{"compound": "tetragonal CsOsF₈", "space_group": "P4/nmm", "method": "DFT (r2SCAN)", "modulus of the Os atomic spin moment with SO coupling [Bohr magnetons]": 0.47}
{"compound": "triclinic C₁₈H₄F₄N₄Se₄", "space_group": "P1̄", "method": "HSE06+D3", "remark": "doubtful", "average electron effective mass [mₑ]": 3.46}
{"compound": "triclinic VRu₂Ir", "space_group": "P1", "method": "DFT (r2SCAN)", "second-order elastic constant C11 [GPa]": 564, "second-order elastic constant C12 [GPa]": 214, "second-order elastic constant C13 [GPa]": 186, "second-order elastic constant C22 [GPa]": 542, "second-order elastic constant C23 [GPa]": 191, "second-order elastic constant C33 [GPa]": 554}
{"compound": "trigonal MgTa₂O₆", "space_group": "P321", "method": "hybrid DFT (HSE06)", "computed minimum direct band gap [eV]": 5.17, "computed band gap including spin-orbit coupling [eV]": 5.12, "computed minimum direct band gap with spin-orbit coupling [eV]": 5.16, "measured": "MgTa2O6 (P42/mnm): optical gap 4.28 eV (at an unstated temperature, from the absorption edge in transmission, on a single crystal)"}